DFT results

With PBEsol+DMFT, we obtain for LaRh2Si2N (#139) an electronic specific-heat coefficient γ of 4.950 mJ/(mol K²).
With DFT (r2SCAN), we obtain for SrIrO3 (#194) a ΔE_hull of 109 meV per atom, an atomisation energy per atom of 5.22 eV atom⁻¹, an electronic DOS g(EF) of 0.38 per eV per atom, an unenhanced Sommerfeld coefficient γ of 4.45 mJ/(mol K²), a crystallographic density Dx of 8.12 g/cm³ and a formation energy E_f calculated with spin–orbit coupling (SOC) of -1.754 eV atom⁻¹. When SrIrO3 (C2/c) is measured, the Sommerfeld coefficient is 7 mJ/(mol K²) (roughly, from the heat capacity, on a polycrystal).
With DFT (r2SCAN), we obtain for LaRhPdAu (#47) a ΔE_hull of 64 meV per atom, an atomisation energy per atom of 4.90 eV atom⁻¹, an electronic DOS g(EF) of 0.35 per eV per atom, an unenhanced Sommerfeld coefficient γ of 3.32 mJ/(mol K²), a crystallographic density Dx of 12.02 g/cm³ and a formation energy E_f calculated with spin–orbit coupling (SOC) of -0.677 eV atom⁻¹.
Calculations on Ba2CaS3 (#164) with DFT (r2SCAN) yield a lowest zone-center optical phonon frequency (negative if imaginary) of 67.62 cm^-1, an αV/3 (300 K) of 13.07 ×10⁻⁶ K⁻¹, a basal-plane linear expansion coefficient α⊥ at 300 K of 13.44 ×10⁻⁶ K⁻¹, a linear thermal expansion coefficient parallel to the c axis at 300 K of 12.32 ×10⁻⁶ K⁻¹, a Gruneisen gamma at 300 K of 1.436 and an isobaric heat capacity Cp at T = 300 K of 144.96 J/(mol K).
With PBEsol+DMFT, we obtain for V2Se (P4/nmm) (+2.4% uniaxial strain along [001]) an electronic specific-heat coefficient γ of 8.880 mJ/(mol K²).
With DFT (r2SCAN), we obtain for quadruple perovskite AgCu3V4O12 a ΔE_hull of 63 meV per atom, an atomisation energy per atom of 5.22 eV atom⁻¹, an electronic DOS g(EF) of 0.25 per eV per atom, an unenhanced Sommerfeld coefficient γ of 12.0 mJ/(mol K²) and a crystallographic density Dx of 6.05 g/cm³.
With DFT (r2SCAN), we obtain for TaMoN (#129) a ΔE_hull of 19 meV per atom, an atomisation energy per atom of 7.01 eV atom⁻¹, an electronic DOS g(EF) of 0.23 per eV per atom, an unenhanced Sommerfeld coefficient γ of 1.65 mJ/(mol K²), a crystallographic density Dx of 13.06 g/cm³ and a formation energy E_f calculated with spin–orbit coupling (SOC) of -0.881 eV atom⁻¹.
With r²SCAN+rVV10, we obtain for PtAu2In2Bi2 (#12) a ΔE_hull of 38 meV per atom, an atomisation energy per atom of 3.68 eV atom⁻¹, an electronic DOS g(EF) of 0.31 per eV per atom, an unenhanced Sommerfeld coefficient γ of 5.11 mJ/(mol K²), a crystallographic density Dx of 12.19 g/cm³ and a formation energy E_f calculated with spin–orbit coupling (SOC) of -0.199 eV atom⁻¹.
Calculations on a (110) slab of NbAu4 (#87) (13.5-Å-thick slab) with PBEsol+DMFT yield an electronic specific-heat coefficient γ of 8.570 mJ/(mol K²).
With PBEsol, quasi-harmonic to first order, at constant pressure, with the electrons' part, if any, we obtain for ordered LaBeGe0.5Si0.5 (#186) an isobaric heat capacity Cp at 300 K (PBEsol) of 67.5 J/(mol K).
With DFT (r2SCAN), we obtain for Ir4PtIn5 (P4/mmm) a ΔE_hull of 88 meV per atom, an atomisation energy per atom of 4.84 eV atom⁻¹, an electronic DOS g(EF) of 0.29 per eV per atom, an unenhanced Sommerfeld coefficient γ of 6.8 mJ/(mol K²), a crystallographic density Dx of 15.09 g/cm³ and a formation energy E_f calculated with spin–orbit coupling (SOC) of -0.192 eV atom⁻¹.
Calculations on Eu2Tc2O7 (#227) with DFT (r2SCAN) yield a ΔE_hull of 0.0 meV per atom, an atomisation energy per atom of 5.80 eV atom⁻¹, an electronic DOS g(EF) of 0.79 per eV per atom, an unenhanced Sommerfeld coefficient γ of 20.6 mJ/(mol K²) and a crystallographic density Dx of 7.31 g/cm³.
With DFT (r2SCAN), we obtain for Y5Ir3 (#130) a constant-volume heat capacity at 50 K of 93.6 J/(mol K), a constant-volume heat capacity at 100 K of 157.6 J/(mol K), a constant-volume heat capacity at 200 K of 187.2 J/(mol K), a constant-volume heat capacity at 298 K of 193.6 J/(mol K), a constant-volume heat capacity at 600 K of 198.4 J/(mol K) and a constant-volume heat capacity at 1000 K of 199.2 J/(mol K).
With PBEsol+DMFT, we obtain for Co7Al (#225) an electronic specific-heat coefficient γ of 91.68 mJ/(mol K²).
Calculations on Sc4Rh (I4/m) with DFT (r2SCAN) yield a ΔE_hull of 46 meV per atom, an atomisation energy per atom of 4.72 eV atom⁻¹, an electronic DOS g(EF) of 0.79 per eV per atom, an unenhanced Sommerfeld coefficient γ of 9.35 mJ/(mol K²) and a crystallographic density Dx of 4.35 g/cm³.
With DFT (r2SCAN), we obtain for CaMg14Ti (#187) a ΔE_hull of 82 meV per atom, an atomisation energy per atom of 1.86 eV atom⁻¹, an electronic DOS g(EF) of 0.52 per eV per atom, an unenhanced Sommerfeld coefficient γ of 19.7 mJ/(mol K²) and a crystallographic density Dx of 1.91 g/cm³.